Computed values

Within HSE06, the Mn_Cd defect in cadmium cyanamide in No. 166 (dopant: Mn, 12.5%) is found to have a cell parameter a of 3.546 Å, a lattice constant c of 14.47 Å, an average distance from the impurity site to the 6 nearest atoms of 2.291 Å and a relative change in volume per atom of -1.514 %.
Lu3AlO6 in Cmc21 (+1.2% biaxial strain in the (100) plane) was studied in HSE06, where its cell parameter a equals 8.631 Å, its cell length b equals 11.00 Å, its lattice constant c equals 5.349 Å, its ρ_calc equals 8.470 g/cm^3, its average distance from each atom to its closest neighbor equals 1.977 Å and its shortest bond length from Lu to its first coordination sphere equals 2.164 Å.
Within r2SCAN, the Zr_Hf defect in Hf-Ni-Al compound Hf2NiAl3 in No. 166 (substituted fraction x = 1/8) is found to have a cell parameter a of 5.218 Å, a lattice constant c of 12.29 Å, an average distance from the impurity site to the 16 nearest atoms of 3.063 Å and a relative change in volume per atom of 0.435 %.
N substituting for O in Fr2WOCl5 in I4mm (1 in 4) was studied in r2SCAN, where its cell parameter a equals 7.194 Å, its lattice constant c equals 10.94 Å, its avg. dopant–NN distance equals 1.681 Å and its relative change in volume per atom equals 0.057 %.
Within r2SCAN, the Sn_Al defect in ordered CuGa0.5Al0.5Te2 in No. 82 (substituted fraction x = 1/4) is found to have a cell parameter a of 6.074 Å, a lattice constant c of 12.12 Å, an average distance from the impurity site to the 4 nearest atoms of 2.903 Å and a relative change in volume per atom of 2.099 %.
Within r2SCAN, TiVGe4 in F222 (+2.4% biaxial strain in the (001) plane) is found to have a cell parameter a of 5.043 Å, a cell length b of 8.708 Å, a lattice constant c of 8.569 Å, a ρ_calc of 6.872 g/cm^3, an average distance from each atom to its closest neighbor of 2.586 Å and a shortest bond length from Ti to its first coordination sphere of 2.584 Å.
Within HSE06+D3, SbAs3Se6 in No. 11 (+0.8% uniaxial deformation along [100]) is found to have a cell parameter a of 11.67 Å, a cell length b of 3.785 Å, a lattice constant c of 12.11 Å, a ρ_calc of 5.357 g/cm^3, an average distance from each atom to its closest neighbor of 2.496 Å and a shortest bond length from Sb to its first coordination sphere of 2.648 Å.
A (110) slab of Sc-Au-Ag compound ScAuAg (thickness ≈ 7 Å) was studied in PBEsol, where its cell parameter a equals 4.958 Å, its cell length b equals 8.732 Å, its average distance from each atom to its closest neighbor equals 2.810 Å and its thickness between the outermost atoms equals 5.007 Å.
Within PBEsol, the V-Ru compound V3Ru2 in No. 123 is found to have a cell parameter a of 2.954 Å, a lattice constant c of 14.90 Å, a ρ_calc of 9.063 g/cm^3 and an average distance from each atom to its closest neighbor of 2.549 Å.
Within r2SCAN, the P_O defect (site 2 of 3) in barium tin oxide BaSn2O3 in No. 29 (substituted fraction x = 1/12) is found to have a cell parameter a of 10.09 Å, a cell length b of 8.601 Å, a lattice constant c of 5.921 Å, an average distance from the impurity site to the 2 nearest atoms of 2.485 Å and a relative change in volume per atom of 4.904 %.
Ga3NP2 in R3 was studied in r2SCAN, where its cell parameter a equals 6.269 Å and its lattice constant c equals 17.93 Å.
Zr3GaN in Cmcm was studied in r2SCAN, where its cell parameter a equals 3.398 Å, its cell length b equals 11.41 Å, its lattice constant c equals 8.850 Å, its ρ_calc equals 6.915 g/cm^3, its average distance from each atom to its closest neighbor equals 2.384 Å and its mean nearest-neighbour (NN) distance of nitrogen for a coordination number of 6 equals 2.278 Å.
MgLa2Ga2 in P4/mbm was studied in r2SCAN, where its cell parameter a equals 7.625 Å and its lattice constant c equals 4.654 Å.
Within revPBE+D3, tellurium tetraiodide in No. 141 is found to have a cell parameter a of 16.655 Å and a lattice constant c of 11.584 Å. In the lab, TeI4 (I41/amd) shows a = 16.12, c = 11.2 Å (tetragonal, X-ray diffraction).
Within r2SCAN, cubic cesium tin trichloride is found to have a cell parameter a of 5.565 Å. When it is measured, a = 5.504 Å (diffraction).
Within r2SCAN, ordered Sn0.125Ge0.75Si0.125 in No. 146 is found to have a cell parameter a of 10.06 Å and a lattice constant c of 5.917 Å.